DFT results

At the PBEsol level, the (11-20) In2CS surface [R3m] (3.8 Å film) shows a specific surface energy of 0.73 J/m2.
According to PBEsol, hexagonal close-packed lanthanum (-0.75% biaxial strain in the (10-10) plane) has a mean atomic volume of 34.1 Å³/atom. Experimentally, unstrained La (Fm-3m) has a volume of 37.30 Å³/atom (diffraction).
According to r²SCAN, Ag3O [R-3c] has a magnetic moment per atom of 0.00 μB/atom.
At the r2SCAN+U level, Li2CoO3 [C2/m] shows an E_f of -1.60 eV atom⁻¹.
At the PBE+D3(BJ) level, a two-dimensional crystal of Sb2STe2 [R3m] (2 layers) shows an energy of cleavage of 0.54 J/m2.
At the PBE level, TiTa2C3 [P-3m1] (on the lattice of HfTa2C3) shows a calculated band gap of 0.00 eV.
At the r²SCAN level, the (001) Ni2Cu3 surface [C2/m] (11.8 Å film) shows a mean nearest-neighbour distance of 2.435 angstrom, a vertical distance between the film's topmost and bottommost nuclei of 10.79 angstrom and a shortest interatomic distance d_min of 2.375 angstrom.
According to r2SCAN+rVV10, CsNaHfCl6 [F-43m] has a density of 3.25 g/cm³, a signed distance to the hull of all other phases (positive above) of 49 meV per atom and a cohesive energy of the solid of 4.09 eV atom⁻¹.
According to PBEsol, body-centered cubic vanadium (+1% biaxial strain in the (001) plane, other dimensions held) has an electron-phonon resistivity at 300 K of 25.7 μΩ·cm. Measurements on unstrained V (Im-3m) find a resistivity of 19.7 μΩ cm (polycrystal, 293 K, handbook value).
According to PBE, YAlN2 [P3m1] has a hole conductivity effective mass (directional harmonic mean) of 1.891 mₑ.
At the PBE level, Cs5GdS4 [P-42m] shows a mean atomic volume of 56.1 Å³/atom.
At the DD-r2SCANH with spin-orbit coupling level, TlSbO2 [C2/c] shows a calculated band gap of 2.28 eV.
According to LDA, NaK3S2 [Fd-3m] (on the lattice of NaAg3S2) (remark: doubtful) has a total (electronic + ionic) dielectric constant of 7.7.
According to r²SCAN, LaBeON [I212121] has a magnetic moment per atom of 0.00 μB/atom.
At the MACE-MPA-0 (machine-learned potential) level, NaCl-type scandium arsenide (-1.2% biaxial strain in the (001) plane) shows a softest optical mode frequency at q = 0 (negative if unstable) of 216.4 cm^-1.
According to r2SCAN+rVV10, Sr2H3I [P-3m1] has a mean atomic volume of 19.5 Å³/atom.
At the LDA level, CsBaClBr2 [P4/mmm] shows a softest optical mode frequency at q = 0 (negative if unstable) of -57.03 cm^-1.
According to r²SCAN, NaCaBi [F-43m] has a mean atomic volume of 34.9 Å³/atom.
According to HSEsol, AgBeSi3P5 [P1] has a mean atomic volume of 17.8 Å³/atom.
According to r2SCAN+rVV10, Na2FeSe2 [Ibam] has a bulk modulus B of 35 GPa.
According to r²SCAN, HfNiH3 [Cmcm] has a density of 10.45 g/cm³, a signed distance to the hull of all other phases (positive above) of -88 meV per atom, a cohesive energy of the solid of 4.04 eV atom⁻¹ and a total DOS at the Fermi energy of 0.22 per eV per atom.
At the HSE06 with spin-orbit coupling level, BaGaSnH [P3m1] shows a HSE06 valence-band-edge Rashba constant of 0.01 eV Å, an overall uniaxial spin fraction at the conduction band minimum in HSE06 of 50 %, a difference between the minimum direct gap and the fundamental gap (HSE06+SOC) of 0.00 eV and a valence-band-edge valley splitting calculated with HSE06 of 0.000 meV.
At the r²SCAN level, Li2Cu3S3 [P-6m2] shows a magnetic moment per atom of 0.00 μB/atom.
At the LDA level, YC6 [Pm-3m] shows a DOS within ~0.2 eV of EF of 0.238 states/eV per atom.